First-principles data

Compound, Symmetry, measured, Functional, Result
Y4O5, P2, -, DFT-r2SCAN, calculated smallest valence-to-conduction band separation at the same k-point 0.67 eV
PaNa3Se4, "Cmmm, No. 65", -, DFT-HSE06, calculated smallest valence-to-conduction band separation at the same k-point 2.35 eV; calculated electronic band gap Eg with SOC included 2.08 eV; calculated Eg^dir (with SOC) 2.18 eV
W2BiTlO8, "C2/c, No. 15", -, DFT-HSE06, calculated smallest valence-to-conduction band separation at the same k-point 3.85 eV; calculated electronic band gap Eg with SOC included 3.56 eV; calculated Eg^dir (with SOC) 3.61 eV
ScV3O9, C2/c, -, DFT-HSE06, calculated smallest valence-to-conduction band separation at the same k-point 4.25 eV; mass density 2.62 g/cm3; energy relative to the most stable decomposition products -42 meV atom⁻¹
C23H16, "P-1, No. 2", -, DFT-HSE06, calculated smallest valence-to-conduction band separation at the same k-point 3.54 eV; calculated electronic band gap Eg with SOC included 3.45 eV
HfV10O27, P1, -, DFT-HSE06, calculated smallest valence-to-conduction band separation at the same k-point 3.12 eV; mass density 2.46 g/cm3
ZrSeS, "P3m1, No. 156", -, OFR2, calculated smallest valence-to-conduction band separation at the same k-point 1.42 eV
CmPO4, "P21/c, No. 14", -, DFT-HSE06, calculated smallest valence-to-conduction band separation at the same k-point 7.01 eV; calculated electronic band gap Eg with SOC included 6.27 eV
LiBO2, I-42d, LiBO2 (P21/c): optical gap 7.56 eV (vacuum-UV transmission cutoff), DFT-HSE06, calculated smallest valence-to-conduction band separation at the same k-point 9.29 eV
GaAuO2, "R-3m, No. 166", -, DFT-HSE06, calculated smallest valence-to-conduction band separation at the same k-point 2.98 eV
Co2Ba2FrF9, "R3m, No. 160", -, DFT-HSE06, calculated smallest valence-to-conduction band separation at the same k-point 5.19 eV; calculated electronic band gap Eg with SOC included 5.13 eV
SiBr2Cl2, "C2/c, No. 15", -, DFT-HSE06, calculated smallest valence-to-conduction band separation at the same k-point 5.93 eV; calculated electronic band gap Eg with SOC included 5.76 eV
C17H12ClNO2, P-1, -, DFT-HSE06, calculated smallest valence-to-conduction band separation at the same k-point 2.48 eV; calculated electronic band gap Eg with SOC included 2.36 eV
C12H10Cl2HgN4O2, "P2/c, No. 13", -, DFT-HSE06, calculated smallest valence-to-conduction band separation at the same k-point 3.88 eV; calculated electronic band gap Eg with SOC included 3.88 eV; calculated Eg^dir (with SOC) 3.88 eV
AlYCO, "P63mc, No. 186", -, DFT-HSE06, calculated smallest valence-to-conduction band separation at the same k-point 3.10 eV; calculated electronic band gap Eg with SOC included 2.19 eV
NpRa6O8, "Fm-3m, No. 225", -, DFT-HSE06, calculated smallest valence-to-conduction band separation at the same k-point 0.51 eV